Calculated properties

orthorhombic As₄Sr₃(010) slab (Fdd2); HSE06, as a correction to r2SCAN+rVV10 (remark: about 0.4 eV more on a face of like energy); surface ionisation energy by HSE06: 3.74 eV; surface electron affinity by HSE06: 2.60 eV
trigonal LiSSi (P-3m1); r2SCAN; density: 1.99 g/cm³; energy above competing phases: 101 meV/atom; cohesive energy: 3.97 eV/atom
tetragonal Cu₂HfNb (P4mm); r2SCAN (remark: the magnetic order is undecided); largest atomic moment: 0.13 μB; magnetisation: 0.01 T; size of the spin polarisation at Fermi level: 6 %
tetragonal EuIr₂Si₂ (I4/mmm); B3LYP; Debye temperature: 347 K [observed: Debye temperature 270 K (single crystal, calorimetric, low-temperature specific heat)]
orthorhombic InMgTiZn (Pmmm); r2SCAN; elastic constant (C11): 130 GPa; elastic constant (C12): 60.8 GPa; elastic constant (C13): 55.5 GPa; elastic constant (C22): 147 GPa; elastic constant (C23): 37.8 GPa; elastic constant (C33): 135 GPa
C13H14ClN3O3Pt (P-1); r2SCAN+rVV10; mean Bader charge (N): -0.98 e; mean Bader charge (H): 0.19 e; mean Bader charge (Pt): 0.84 e; mean Bader charge (C): 0.28 e; mean Bader charge (O): -1.18 e; mean Bader charge (Cl): -0.57 e
orthorhombic RuTh (Cmcm); r2SCAN; superconducting temperature at other mu star (0.10): 0.77 K; superconducting temperature at other mu star (0.16): 0.17 K
tetragonal InScZn₂ (P4/mmm); r2SCAN; resistivity times mean free path, ρλ (in the basal plane): 10.12 10⁻¹⁶ Ω m²; resistivity times mean free path, ρλ (along c): 8.103 10⁻¹⁶ Ω m²
tetragonal AsNi₅Zn₂ (I4/mmm); r2SCAN; elastic constant (C11): 246 GPa; elastic constant (C12): 141 GPa; elastic constant (C13): 164 GPa; elastic constant (C33): 228 GPa; elastic constant (C44): 88.5 GPa; elastic constant (C66): 91.3 GPa
hexagonal AgCuZn₂ (P6₃/mmc), on the lattice of MgCuZn2; HSE06; density of states within about 0.2 eV of the Fermi level: 0.294 states/eV per atom
MoNi3 (Pm-3m); PBEsol; formation energy: 0.08 eV/atom
rhombohedral CaIn₂O₆Sn (R3), at 300 K; r2SCAN; median free path (heat carriers): 93 nm; median speed (heat carriers): 3.1 km/s; median lifetime (heat carriers): 23 ps
ZrAgInGa (Pmmm); r2SCAN; absorption of a small sphere in water (400 to 700 nm): 13 μm²/μm³; absorption of a small sphere in water (700 to 1350 nm): 6.1 μm²/μm³
La2Ge2Se (R-3m), +1.5% shear strain between [0001] and [11-20]; r2SCAN; density of states within about 0.2 eV of the Fermi level: 0.350 states/eV per atom; energy relative to the unstrained cell: 0.809 meV/atom; shear stress: 0.664 GPa
orthorhombic CuMg₂ (Fddd); PET-OMat-S (machine-learned potential); volume: 18.0 Å³/atom [observed: volume 18.22 Å³/atom (diffraction)]
tetragonal AlGa₅Sc₄ (P4/m); r2SCAN; mean Bader basin volume (Sc): 12.2 Å³; mean Bader basin volume (Ga): 23.9 Å³; mean Bader basin volume (Al): 16.7 Å³
cubic Ba₂O₆ScTi (Fm-3m); r2SCAN; density: 5.647 g/cm³; mean distance to the nearest neighbour: 2.170 Å; lattice constant a: 8.169 Å; mean distance from the Ti site to its 6 nearest neighbours: 1.973 Å
Cs2LiTlBr5 (Cmc21); r2SCAN+rVV10; nearest neighbours (Li–Br): 2.41 Å; nearest neighbours (Tl–Br): 2.77 Å; nearest neighbours (Cs–Br): 3.54 Å
trigonal HfS₃Se₇Sn₄ (P3m1), neutral sulfur-on-selenium antisite defect (site 3 of 7), 45-atom cell, from the pure elements; PET-OMat-S+D3(BJ) (machine-learned potential); formation energy: -0.29 eV
rhombohedral Al₈MgNi₆ (R-3); r2SCAN; plasma frequency: 4.88 eV; rms Fermi velocity: 6.66 ×10⁵ m/s; resistivity times mean free path: 14.6 ×10⁻¹⁶ Ω m²; lowest plasma frequency: 4.33 eV; highest plasma frequency: 5.13 eV; resistivity times mean free path along best axis: 13.4 ×10⁻¹⁶ Ω m²
Cs₂S(001) (Pnma) with a ZrIr₃(100) (Pm-3m) overlayer; r2SCAN+rVV10; shortest distance across: 2.36 Å; interface dipole: 3.71 eV
tetragonal Mn₂Nb₅O₄(100) slab (I4/mmm), no spin; r2SCAN; surface energy: 2.03 J/m2
monoclinic As₃Mg₂PSn₂ (C2); HSE06+SOC; undoped conductivity over relaxation time (900 K): 0.00046 ×10¹⁸ per Ω m s
cubic GeO₈SnZn₄ (F-43m); PET-MAD-S 1.6 (machine-learned potential); volume: 10.9 Å³/atom
tetragonal BaMgSe₄Ti (P4/nbm); PBEsol; calculated smallest direct gap: 1.954 eV
hexagonal Al₃Pd₂RhZr₃ (P-62m); r2SCAN; bulk modulus: 150 GPa
NaGaO2 (R-3m); r2SCAN; field gradient Vzz (Na): -1.27 ×10²¹ V/m²; field gradient's asymmetry (Na): 0.00; quadrupole coupling size (Na): 3.20 MHz; highest NQR line (Na): 1.60 MHz; field gradient Vzz (Ga): 2.28 ×10²¹ V/m²; field gradient's asymmetry (Ga): 0.00 [observed: NaGaO2 (Pna21): field gradient asymmetry 0.4 (for Ga, by solid-state NMR, on a powder)]
cubic HfSn (P2₁3); PBEsol+SOC; plasma energy: 3.1 eV; root mean square Fermi speed: 0.29 ×10⁶ m/s; states of both spins at Fermi level: 0.93 per eV per atom; electron phonon coupling lambda: 1.12; transport electron phonon coupling: 1.08; phonon energy below which half of the transport coupling lies: 7.8 meV
Sr2Pd3ZnGe4 (P-4m2); SevenNet-l3i5 (machine-learned potential); shear modulus (Hill average): 17.27 GPa; Young's modulus (Hill average): 48.11 GPa; elastic constant C11: 96.21 GPa; elastic constant C12: 51.99 GPa; elastic constant C13: 72.01 GPa; elastic constant C33: 101.1 GPa
Na2CuMnBr6 (P1); r2SCAN+U+rVV10; other spins edge below the valence band top: 0.16 eV; other spins edge above the conduction band bottom: 3.39 eV
tetragonal IrLa₂ (P4₂/mnm); r2SCAN; volume: 33.8 Å³/atom
Sc3Mg3PdAu2 (P-62m); r2SCAN; field gradient Vzz (Sc): 1.39 ×10²¹ V/m²; field gradient's asymmetry (Sc): 0.65; quadrupole coupling size (Sc): 7.42 MHz; highest NQR line (Sc): 1.52 MHz; field gradient Vzz (Mg): -0.37 ×10²¹ V/m²